Computed values

Calculations on BaSc2Bi2S (barium scandium bismuth sulfide) [#123] with HSE06 yield a theoretical Eg of 0.00 eV.

Calculations on cubic Laves phase Rh2Sm with BLYP yield a heat of formation of -0.75 eV/atom. Experiment gives Rh2Sm (Fd-3m) a formation enthalpy of -197 kJ/mol (by direct synthesis calorimetry).